Simulation summary

| crystal | symmetry | case | theory | remark | result | experiment |
|---|---|---|---|---|---|---|
| Ba2MoO3F4 | Cc | - | r2SCAN meta-GGA | - | powder d 3.33 pm/V; largest d with pump and harmonic polarised alike 7.17 pm/V; Miller ratio 0.362 pm/V | - |
| K2Hg3F8 | C2/m | - | r2SCAN shifted to the HSE06 gap | - | refractive index at long wavelengths 1.54; electronic permittivity 2.36; refractive index at 589 nm 1.56; birefringence at long wavelengths 0.040; birefringence at 589 nm 0.044; Abbe number 39 | - |
| Nb2Sn | I4/mmm | - | MACE-MPA-0 (machine-learned potential) | - | lowest optical phonon at the zone centre (negative if imaginary) 145.1 cm⁻¹ | - |
| LaSn2 | Cmmm | - | r2SCAN meta-GGA | - | width of hyperbolic range 0.00 eV; mean interband ε2 from 800 to 2500 nm 38 | - |
| YSc2PtGa3Ge2 | Amm2 | - | DFT (PBEsol) | - | energy of formation -0.9 eV/atom | - |
| LaIrGe | P4/nmm | - | r2SCAN+rVV10 | - | density 10.27 g/cm³; energy above competing phases 53 meV/atom; cohesive energy 6.16 eV/atom | - |
| CoNiPdInSb | Pmm2 | 1 + 1 superlattice | r2SCAN meta-GGA | - | net moment 0.2 μB/atom | - |
| ZnSe | R3m | +2% biaxial strain in the (0001) plane | DFT (PBEsol) | - | volume 23 Å³/atom | unstrained ZnSe (F-43m): volume = 22.76 Å³/atom (diffraction) |
| TaVO5 | Pmc21 | - | DFT (PBEsol) | - | mean electron mass 1.67 m_e | - |
| SrIn2Se4 | Fddd | point defect In_Se, site 32h at 0.02 0.25 0.59, in the growth that favours it most | r2SCAN+rVV10 with HSE06 band edges | further charges may be stable | formation energy with Fermi level at valence band top (charge +2) -0.11 eV; formation energy with Fermi level at valence band top (charge 0) 2.30 eV; formation energy with Fermi level at valence band top (charge -1) 4.37 eV; formation energy with Fermi level at valence band top (charge -3) 9.75 eV | - |
| RbAl(SO4)2 | C2/m | - | r2SCAN meta-GGA | - | electrons per atom (filled shells, O 2p) 4.9; band centre from the valence band top (filled shells, O 2p) -3.05 eV | - |
| Mg3Pt | P63/mmc | - | r2SCAN meta-GGA | - | shear modulus 25.0 GPa; Young's modulus 67.6 GPa; Poisson ratio 0.35; density 5.88 g/cm³; hydrostatic bulk modulus 76.7 GPa; universal anisotropy index 0.86 | - |
| VCr2Pt8 (001) | Immm | 5.8 Å film | PBEsol+DMFT | - | largest lasting moment of a d shell in the paramagnet 4.037 μB; largest instantaneous moment of a d shell 4.175 μB | - |
| Nb5V | C2/m | (100) surface, 14.5 Å film | HSE06 hybrid DFT | - | calculated band gap 0.0 eV | - |
| CsHoS2 | R-3m | - | r2SCAN+rVV10 | - | rms displacement at 298 K (Cs, c) 0.112 Å; rms displacement at 298 K (Cs, perpendicular to c) 0.128 Å; rms displacement at 298 K (Ho, c) 0.090 Å; rms displacement at 298 K (Ho, perpendicular to c) 0.082 Å; rms displacement at 298 K (S, c) 0.091 Å; rms displacement at 298 K (S, perpendicular to c) 0.091 Å | - |
| Mo3Si contact to Si (100), with Be segregated at the interface | - | - | r2SCAN meta-GGA | - | interface energy 1.32 J/m² | - |